Simulation summary

chalcopyrite ZnSiSb2; r²SCAN+rVV10; volume: 27 Å³ per atom
Zn3HgS4 (#8); HSE06 hybrid DFT; theoretical smallest direct gap: 2.240 eV
Zn5Pd5Sr2 (#47); r2SCAN meta-GGA; resistivity times mean free path along worst axis: 25.3 ×10⁻¹⁶ Ω m²
CdYb2Sb2 (#36), electrons in the conduction band; r²SCAN with spin–orbit coupling (remark: The undoped crystal's own electrons and holes change the coefficient by 10 μV/K or more up to 10²⁰ per cm³ at 300 K, up to 10²¹ at 600 K and up to 10²¹ at 900 K, and the second set's often at heavier doping and lower temperature too. Those values hang on the overlap, and on giving electrons and holes the same relaxation time. r2SCAN can close a real gap. HSE06 gives these bands no gap); Seebeck coefficient at 300 K (doping 1e+18 per cm³): -66 μV/K; Seebeck coefficient at 300 K (doping 1e+19 per cm³): -66 μV/K; Seebeck coefficient at 300 K (doping 1e+20 per cm³): -64 μV/K; Seebeck coefficient at 300 K (doping 1e+21 per cm³): -38 μV/K
La2Al3Ge4 (Cmce); r2SCAN meta-GGA; electrons per atom (filled shells, La 5d): 2.2; band centre from the Fermi level (filled shells, La 5d): -3.30 eV; electrons per atom (filled shells, La 4f): 0.2; band centre from the Fermi level (filled shells, La 4f): -1.86 eV; electrons per atom (filled shells, Al 3p): 1.8; band centre from the Fermi level (filled shells, Al 3p): -4.74 eV
Al6P3SbAs2 (Cm), on the lattice of Ga6P3SbAs2; HSEsol; theoretical band gap: 1.7 eV
VC (P-6m2); HISS; bulk modulus: 310 GPa
Sn4Ca (#63); r2SCAN meta-GGA; nearest neighbours (Sn–Sn): 2.91 Å; nearest neighbours (Ca–Sn): 3.36 Å
Al7Ni16Zr6 (#225); r²SCAN, harmonic; lowest optical phonon at Γ (negative if imaginary) by r2SCAN: 98 cm⁻¹; highest phonon at Γ without the LO shift by r2SCAN: 420 cm⁻¹; lowest phonon among the waves that double the cell (negative if imaginary) by r2SCAN: 77 cm⁻¹; most imaginary phonon (negative, or 0 if there is none) by r2SCAN: 0 cm⁻¹; top of the phonon spectrum by r2SCAN: 420 cm⁻¹; mean phonon frequency by r2SCAN: 213 cm⁻¹
In4ScLiS8 (#160); r2SCAN meta-GGA; electron density of states mass: 0.18 m_e; effective density of conduction states at 300 K: 2e+18 per cm³; distance to the next conduction band: 0.62 eV; hole mass: 1.8 m_e; hole density of states mass: 2.9 m_e; effective density of valence states at 300 K: 1.2e+20 per cm³
rocksalt CaO; rev-vdW-DF2; shear modulus (Hill average): 79.69 GPa; Young's modulus (Hill average): 193.5 GPa; Poisson's ratio (Hill average): 0.214 [lab value: shear modulus = 81.12 GPa (rock salt, single crystal, 298 K, Hill average from single-crystal constants, ultrasonic pulse), Young's modulus = 200 GPa (ceramic), Poisson's ratio = 0.21 (isotropic average of measured elastic constants)]
Ga4Pt2Sc3 (#12); r2SCAN meta-GGA; resistivity times mean free path along worst axis: 31.6 ×10⁻¹⁶ Ω m²
Ti3ReRh2 (P4/mmm); r2SCAN meta-GGA; volume: 15 Å³ per atom
AsP (#12); HSE06 hybrid DFT; theoretical least direct gap: 0.58 eV; theoretical band gap with spin-orbit coupling: 0.25 eV; theoretical least direct gap with spin-orbit coupling: 0.57 eV [lab value: AsP (alloy, Cmce): band gap = 0.23 eV (FTIR absorption)]
Ti2NbSe6 (#148); rVV10; density of states within about 0.2 eV of the Fermi level: 0.540 states/eV per atom; shear modulus (Hill average): 25.34 GPa; Young's modulus (Hill average): 62.93 GPa; elastic constant C11: 117.0 GPa; elastic constant C12: 28.39 GPa; elastic constant C13: 15.21 GPa
HfGe4Bi5 (#6); r²SCAN+rVV10; density: 9.06 g/cm³; energy above competing phases: 101 meV/atom; cohesive energy: 3.62 eV/atom; states at Fermi level: 0.27 per eV per atom
ZnCu2PdY4 (#166); r2SCAN meta-GGA; lattice constant a: 4.945 Å; lattice constant c: 24.25 Å; density: 6.348 g/cm³; mean distance to the nearest neighbour: 2.992 Å
chalcopyrite SnCdAs2; r²SCAN+rVV10; mean phonon frequency: 142 cm-1; Debye temperature of the mean phonon frequency: 273 K; widest phonon gap: 12 cm-1; zero point energy: 26.5 meV/atom; isochoric specific heat at 298 K: 0.249 J/(g K) [lab value: Debye temperature = 228 K (chalcopyrite, ceramic, calorimetric, heat capacity)]
Bi4InSe7 (#164), biaxially strained by +2% in the (0001) plane; rVV10; energy relative to the unstrained cell: 4.255 meV/atom; mean in-plane stress, positive in tension: 1.228 GPa
Tl2PbCuF6 (P-1); r²SCAN+U; electrons per atom (filled shells, Tl 6s): 1.9; band centre from the valence band top (filled shells, Tl 6s): -2.63 eV; electrons per atom (filled shells, Tl 6p): 0.5; band centre from the valence band top (filled shells, Tl 6p): -3.32 eV; electrons per atom (filled shells, Pb 6s): 1.8; band centre from the valence band top (filled shells, Pb 6s): -5.03 eV
Sn2GaLa2 (#12); r2SCAN meta-GGA; field gradient Vzz (Ga): -2.27 ×10²¹ V/m²; field gradient's asymmetry (Ga): 0.18; quadrupole coupling size (Ga): 9.37 MHz; highest NQR line (Ga): 4.71 MHz
PdCu2AgF8 (#12); r2SCAN meta-GGA; nearest neighbours (Cu–F): 1.89 Å; nearest neighbours (Pd–F): 2.10 Å; nearest neighbours (Ag–F): 2.15 Å
cubic CoSi2(110) on monoclinic VS4(010); r²SCAN+rVV10; shortest distance across: 2.07 Å; interface dipole: 0.33 eV
(100)-oriented ZnCd4S5 surface (#44), 8.1 Å slab; r2SCAN meta-GGA; surface ionization energy: 6.3 eV